## eta-manganese(II) nitride (I4/mmm), spins alternating (110) planes
GGA-PBEsol results
cell volume per atom: 9.4 Å³ per atom

## Si₂HCl₅ (P2₁/c), at 0.5 GPa
r2SCAN+D3(BJ)-ATM results
cell volume per atom: 24.8 Å³ per atom

## CaGeF₆ (Fm3̄m)
r2SCAN meta-GGA results
remark: doubtful: two programs disagree under PBEsol
cell volume per atom: 16.5 Å³ per atom

## YHf2Ru3 (P4/mmm)
r2SCAN meta-GGA results
cell volume per atom: 17.7 Å³ per atom

## carbon dioxide (CO₂) (Pbcn), at 4.5 GPa
rVV10 results
cell volume per atom: 11.4 Å³ per atom
lab value: CO2 (Pa-3) at ambient pressure: volume = 14.82 Å³/atom (150 K, diffraction)

## CSe2 (Pnma)
rVV10 results
cell volume per atom: 28.1 Å³ per atom

## AgAlSe2 (P3m1)
GGA-PBEsol results
cell volume per atom: 20.9 Å³ per atom
lab value: AgAlSe2 (I-42d): volume = 23.83 Å³/atom (diffraction)

## Ga₄B₂P₄SbAs (C222)
r2SCAN meta-GGA results
cell volume per atom: 18.7 Å³ per atom

## Sn₂TiSiO₆ (R3)
rVV10 results
cell volume per atom: 14.9 Å³ per atom

## Sr2Pt3CuZn4 (P-4m2)
r2SCAN meta-GGA results
cell volume per atom: 19.3 Å³ per atom

## Ti₂Re (I4/mmm)
r2SCAN meta-GGA results
cell volume per atom: 16.0 Å³ per atom

## wurtzite zinc sulfide (P6₃mc)
r2SCAN+D3 results
cell volume per atom: 19.3 Å³ per atom
lab value: volume = 19.81 Å³/atom (diffraction)